| formula | theory | spin moment of iron [μ_B] | spin moment of oxygen [μ_B] | lab value |
|---|---|---|---|---|
| mullite-type Bi₂Fe₄O₉ | RPBE | 3.63 | 0.17 | ordered moment = 3.73 μB (single crystal, for Fe, 15 K, single-crystal neutron diffraction) |